We ran HSE06 hybrid DFT on MnSiF₆·6H₂O in P-3 and found that its size of the largest magnetic moment inside any manganese atomic sphere is 4.32 μ_B. We ran r²SCAN+rVV10 on La₂PTe in R3m and found that its N(EF) including spin-orbit coupling is 0.69 per eV per atom. When LiSr₂OsN₄ in P2₁/m is calculated with r2SCAN meta-GGA, the average volume per atom is 14.8 Å³ per atom. We ran r2SCAN meta-GGA on MgZn₃Sb₃ in R-3 and found that its reflectance at 450 nm is 47 %, its reflectance at 550 nm is 40 %, its reflectance at 633 nm is 38 % and its reflectance at 650 nm is 38 %. When NaAsSe2 (Pc) is measured, the band gap is 1.75 eV (powder, optical absorption edge). When NaAsSe₂ in R-3m is calculated with r²SCANh, the theoretical band gap Eg is 1.42 eV. We ran r²SCAN+rVV10 on monolayer WSe₂ stacked on monolayer SnSe₂ and found that its interlayer adhesion energy is 15.0 meV/Å², its interlayer distance is 3.52 Å and its interfacial dipole is -0.0528 eV. When Ni₃CdAl₂ in P4/mmm is calculated with SG4, the average volume per atom is 12.7 Å³ per atom. We ran r2SCAN meta-GGA on SrPt₅As₂ in Immm and found that its mean Sr Bader volume is 17.1 Å³, its mean Pt Bader volume is 19.6 Å³ and its mean As Bader volume is 14.9 Å³. We ran r²SCAN+rVV10 on the Mössbauer signal from 119Sn nuclei in HfSnBr₆ in P-31c and found that its Sn Mössbauer isomer shift with respect to CaSnO₃ or SnO₂ is 4.15 mm/s, its quadrupole splitting (QS) at the Sn site is -0.11 mm/s, its electric field gradient Vzz at Sn is 1.27 ×10²¹ V/m² and its EFG asymmetry parameter η at the Sn site is 0.00. We ran r²SCAN+U on Lu2CuPo2O6(SO4)2 in P-1 and found that its total magnetic moment per atom is 0.05 μB per atom. When the point defect Niᵢ in Ca₄NiO₆ in R-3c (in equilibrium with the host's decomposition products) is calculated with r²SCAN with HSE06 band edges (remark: further charges may be stable), the formation energy (EF = Eg/2) is 3.85 eV. We ran r²SCAN+rVV10 on Cs₂Ni₃S₄ in P6₃/mmc and found that its pressure coefficient of the band gap dE_g/dP is -8.5 meV/GPa, its theoretical band-gap deformation potential dE_g/d ln V is 0.24 eV, its theoretical direct-gap volume deformation potential aV is -0.02 eV and its inverse volume compressibility is 28.4 GPa. We ran r2SCAN meta-GGA on BaNpTcO₆ in P312 and found that its m*_DOS (electrons) is 21 mₑ, its conduction band effective density of states Nc at 300 K is 2.3e+21 cm⁻³, its energy separation to the next conduction band of the same spin is 0.00 eV, its mh is 3.9 mₑ, its mh* (DOS) is 6.8 mₑ and its NV (300 K) is 4.5e+20 cm⁻³. We ran GGA-PBEsol on Zr₅CuBi₃ in P6₃/mcm (partner: MgO(001)) and found that its Wad on MgO(001) (DFT-PBEsol) is 0.58 J m-2, its PBEsol wetting ratio with MgO(001) is 0.25 and its interfacial energy γ_int on MgO(001) (PBEsol) is 1.62 J m-2. When La₂Pt₃Ga in Fmmm is calculated with r2SCAN meta-GGA, the optical absorption per unit volume of a small spherical particle in water between 400 and 700 nm is 16 μm²/μm³ and the optical absorption per unit volume of a small spherical particle in water between 700 and 1350 nm is 7.4 μm²/μm³. We ran r²SCAN+U on CuMg₃₀ZnO₃₂ in Pmmm and found that its nearest-neighbour Cu–O distance is 2.03 Å, its nearest-neighbour Mg–O distance is 2.05 Å and its nearest-neighbour Zn–O distance is 2.10 Å. We ran PET-OMAD-S (machine-learned potential) on CuScCl₄ in I-4 and found that its softest optical mode frequency at q = 0 (negative if unstable) is 57.78 cm⁻¹. We ran r²SCAN+rVV10 on Cs₂AgMnS₄ in Fddd and found that its effective electron mass in the c direction is 1.2 mₑ, its effective electron mass in the b direction is 2.0 mₑ and its electron mass parallel to the a-axis is 7.2 mₑ. We ran r2SCAN meta-GGA on Ag₆Sn₅ in C2/c and found that its N(EF) including spin-orbit coupling is 0.36 per eV per atom. When La6P2Te3Se in C2/m is calculated with r²SCAN+rVV10, the elastic constant C46 is -11.3 GPa. We ran r2SCAN meta-GGA on the (20-21) face of YMgPd in P-62m and found that its specific surface energy is 1.13 J m-2. We ran r2SCAN meta-GGA on the (100) face of LiTi₄N₄ in I4/m and found that its E_vac − EF is 3.03 eV. We ran r2SCAN meta-GGA on Co5PdPt6 in Cmmm and found that its electric field gradient Vzz at Pd is -2.75 ×10²¹ V/m², its EFG asymmetry parameter η at the Pd site is 0.17, its Pd quadrupolar coupling constant CQ (absolute value) is 43.9 MHz and its highest Pd NQR frequency is 13.1 MHz. We ran r2SCAN meta-GGA on Hf₂Au₃ in I4/mmm and found that its N(EF) including spin-orbit coupling is 0.63 per eV per atom. When Na₃Cr₂SbTe₆ in C2/m is calculated with r²SCAN+rVV10, the effective hole mass 15° away from the [10−1] direction is 0.55 mₑ, the mh* along b is 1.2 mₑ and the effective hole mass 10° away from the [101] direction is 3.6 mₑ. We ran r²SCAN+U on Ra₂CrUO₆ in Fm-3m and found that its magnetic polarization J is 0.16 T. We ran r²SCAN+rVV10 with HSE06 band edges on As on Te's site in rhombohedral Sb2Te3 in R-3m (site 6c at 0 0 0.21, in the growth that favours it most) and found that its E_f(q = 0, EF = E_VBM) is 0.21 eV and its E_f(q = -1, EF = E_VBM) is 0.21 eV. We ran r²SCAN with HSE06 band edges on the point defect Hᵢ in magnesium orthotellurate in R-3 and found that its number of unpaired electrons (q = +1) is 0.00, its number of unpaired electrons (q = 0) is 1 and its number of unpaired electrons (q = -1) is 0.00. We ran r²SCAN+rVV10 on KAgSrCl₄ in P2₁/m and found that its electron effective mass at 14° from the c axis is 0.46 mₑ, its effective electron mass in the b direction is 0.47 mₑ and its conduction-band effective mass 14° off the bc-plane normal is 0.54 mₑ. When MgZnSn₂O₆ in R3 is calculated with DFT-LDA, the hole effective mass (harmonic mean over directions) is 2.035 mₑ. When Ca₂HgSSe₂ in Cmc2₁ is calculated with GGA-PBEsol (remark: without LO-TO splitting), the ω_max(Γ) is 284 cm⁻¹. When the (001) face of SrNiRuO₆ in C2 (terminated by half a plane of Sr over 3 O) is calculated with r²SCAN+U, the half the trace of the surface stress tensor (tensile positive) is -1.2 N/m.